crystal & space group & functional & remark & result & measured \\
\hline
Sn$_4$CeAs$_5$ & R$\bar{3}$m & DFT-r2SCAN & the magnetic order is undecided & maximum local moment m$_{max}$ 1.02 μB; spontaneous magnetization 0.00 T; magnitude of the spin polarization at the Fermi level 0.0 %; min(E$_{non}$-FM) − E$_{FM}$ 0.0 meV per magnetic atom & - \\
GaEr & Cmcm & DFT-r2SCAN & 4f moments left out & maximum local moment m$_{max}$ 0.08 μB; spontaneous magnetization 0.06 T; magnitude of the spin polarization at the Fermi level 36 %; min(E$_{non}$-FM) − E$_{FM}$ 6 meV per magnetic atom & ordered moment 8.7 μB (for Er, 3 K, high-resolution neutron powder diffraction) \\
Pa$_8$ThLa & P4/nmm & DFT-r2SCAN & the magnetic order is undecided & maximum local moment m$_{max}$ 0.10 μB; spontaneous magnetization 0.01 T; magnitude of the spin polarization at the Fermi level 0.0 %; min(E$_{non}$-FM) − E$_{FM}$ 3 meV per magnetic atom & - \\
CoKO$_2$ & P4/nmm & DFT-r2SCAN & - & maximum local moment m$_{max}$ 2.59 μB; spontaneous magnetization 0.00 T & - \\
MnSe (manganese selenide) & P4/nmm & r2SCAN+rVV10 & - & maximum local moment m$_{max}$ 4.09 μB; spontaneous magnetization 0.00 T; min(E$_{non}$-FM) − E$_{FM}$ -348 meV per magnetic atom & - \\
CoICl & Cc & r2SCAN+U+rVV10 & - & maximum local moment m$_{max}$ 2.54 μB; spontaneous magnetization 0.00 T; min(E$_{non}$-FM) − E$_{FM}$ -27.1 meV per magnetic atom & - \\
ScMnO$_3$ & Cc & r2SCAN+U+rVV10 & - & maximum local moment m$_{max}$ 3.36 μB; spontaneous magnetization 0.86 T; min(E$_{non}$-FM) − E$_{FM}$ 12 meV per magnetic atom & ScMnO3 (hexagonal YMnO3 type, P63cm): ordered moment 4 μB (for Mn, approximate, neutron diffraction) \\
AuBa$_3$ & P6$_3$22 & DFT-r2SCAN & - & maximum local moment m$_{max}$ 0.02 μB; spontaneous magnetization 0.02 T; magnitude of the spin polarization at the Fermi level 11 %; min(E$_{non}$-FM) − E$_{FM}$ 50 meV per magnetic atom & - \\
VBeF$_4$ & Cmcm & r2SCAN+U & - & maximum local moment m$_{max}$ 2.26 μB; spontaneous magnetization 0.00 T; min(E$_{non}$-FM) − E$_{FM}$ -10 meV per magnetic atom & - \\
Mo$_8$Cu$_4$Gd$_4$K$_7$O$_{40}$ & P1 & DFT-r2SCAN & the magnetic order is undecided & maximum local moment m$_{max}$ 6.88 μB; spontaneous magnetization 0.01 T; magnitude of the spin polarization at the Fermi level 99 %; min(E$_{non}$-FM) − E$_{FM}$ -3 meV per magnetic atom & - \\
cubic perovskite MoEuO$_3$ & - & DFT-PBE & - & maximum local moment m$_{max}$ 6.73 μB; spontaneous magnetization 0.00 T; magnitude of the spin polarization at the Fermi level 0.0 %; min(E$_{non}$-FM) − E$_{FM}$ -1 meV per magnetic atom & MoEuO3 (perovskite, Pm-3m): saturation moment per atom 1.36 μB (film, in a saturating field, SQUID magnetometry) \\
beta-sodium ferrite & - & r2SCAN+U & - & maximum local moment m$_{max}$ 3.70 μB; spontaneous magnetization 0.00 T; min(E$_{non}$-FM) − E$_{FM}$ -282 meV per magnetic atom & ordered moment 4.2 μB (β, for Fe, 290 K); NaFeO2 (R-3m): saturation moment per atom 1.25 μB (in a saturating field, pulsed-field magnetization to 25 T) \\
FeCoO$_3$ & R3c & PBE+U & - & maximum local moment m$_{max}$ 3.79 μB; spontaneous magnetization 0.00 T; min(E$_{non}$-FM) − E$_{FM}$ -176 meV per magnetic atom & - \\
Mn5AlTe8 & P3m1 & r2SCAN+rVV10 & - & maximum local moment m$_{max}$ 4.39 μB; spontaneous magnetization 0.00 T; magnitude of the spin polarization at the Fermi level 0.0 %; min(E$_{non}$-FM) − E$_{FM}$ -146 meV per magnetic atom & - \\
Th$_2$Y$_2$TlO$_6$ & I4/mmm & DFT-r2SCAN & - & maximum local moment m$_{max}$ 0.49 μB; spontaneous magnetization 0.00 T; min(E$_{non}$-FM) − E$_{FM}$ -154 meV per magnetic atom & - \\
Fe$_2$SrBaO$_6$ & R$\bar{3}$m & r2SCAN+U & - & maximum local moment m$_{max}$ 3.61 μB; spontaneous magnetization 0.46 T; magnitude of the spin polarization at the Fermi level 100 %; min(E$_{non}$-FM) − E$_{FM}$ -24 meV per magnetic atom & - \\